Calculated properties

compound & symmetry & functional & result & measured \\
\hline
chalcopyrite CuGaTe₂ & - & r2SCAN+rVV10 with independent particles and HSE06's gap, at long wavelengths & independent-particle birefringence Δn in the long-wavelength limit 0.017; static refractive index in the independent-particle approximation 3.19 & refractive index 2.83 (at 2480 nm) \\
α-Sn & - & PBE & density of states N(E) averaged over approximately EF ± 0.2 eV 0.081 states/eV per atom & - \\
wurtzite BP & P6₃mc, No. 186 & r2SCAN & computed direct gap Eg^dir 2.90 eV & BP (F-43m): smallest direct gap 4.25 eV (film, photo- and electroreflectance) \\
arsenopyrite FeAsS & - & rev-vdW-DF2 & V/N 14.5 Å³/atom & volume 14.62 Å³/atom (diffraction) \\